First-principles data

r²SCAN run on orthorhombic silver thiogallate finished: ∂Eg/∂p = 45.7 meV/GPa, calculated volumetric deformation potential of the energy gap = -3.08 eV, calculated logarithmic volume derivative of the minimum direct bandgap = -3.08 eV, K = 67.2 GPa [experiment: AgGaS2 (chalcopyrite, I-42d): bulk modulus 67 GPa]
HSE run on manganese cobalt phosphide (MnCoP) in P-62m finished: net spin moment = 1.56 μB/atom [experiment: MnCoP (Pnma): net moment 1.01 μB/atom (from the magnetisation)]
r²SCAN run on magnesium ruthenium oxide (Mg3RuO6) in R-3 finished: mean atomic volume = 10.7 Å3/atom
HSE run on ordered Ge0.25Si0.75 in P-4m2, Sb(Ge) center (remark: further charges may be stable) finished: trap level Et − Ev (+/0) = 0.90 eV, donor ionization energy (+/0) = 0.03 eV
r²SCAN+U run on Ra2CoReO6 in Fm-3m finished: principal component of the electric field gradient at the oxygen site = 4.93 ×10²¹ V/m², oxygen electric field gradient (EFG) asymmetry parameter = 0.34, modulus of the oxygen nuclear quadrupole coupling e²Qq/h = 3.05 MHz, highest-frequency O NQR line = 0.895 MHz
revPBE0 run on GeGaSbSe in P3m1 finished: calculated band gap = 1.24 eV
r²SCAN run on KLa(CO3)2 in C2/c finished: modulus of the lanthanum nuclear quadrupole coupling e²Qq/h = 19.2 MHz, highest-frequency La NQR line = 3.90 MHz, principal component of the electric field gradient at the carbon site = 2.96 ×10²¹ V/m², carbon electric field gradient (EFG) asymmetry parameter = 0.23
r²SCAN run on Rh-Mn-Al compound Rh2MnAl in P4/mmm finished: mean atomic volume = 13.6 Å3/atom
B3PW91 run on BeTe (beryllium telluride) in F-43m, +0.8% biaxial strain parallel to (111) finished: calculated minimum vertical band gap = 4.807 eV [experiment: unstrained BeTe (F-43m): smallest direct gap 4.1 eV (298 K)]
r²SCAN+rVV10 run on cubic cobalt disilicide (110) deposited on tetragonal calcium hydride iodide (001) (remark: this method failed a lab check: work of separation) finished: work of separation per unit area = 0.28 J m⁻²
r²SCAN+rVV10 run on ThSiBr in P-3m1 finished: Si–Si nearest-neighbor distance = 2.38 Å, dNN(Th–Si) = 3.02 Å, dNN(Th–Br) = 3.13 Å
r²SCAN run on gallium titanium nitride (GaTi3N2) in P6_3/mmc finished: C11 = 357 GPa, C12 = 90.0 GPa, C13 = 132 GPa, C33 = 338 GPa, C44 = 138 GPa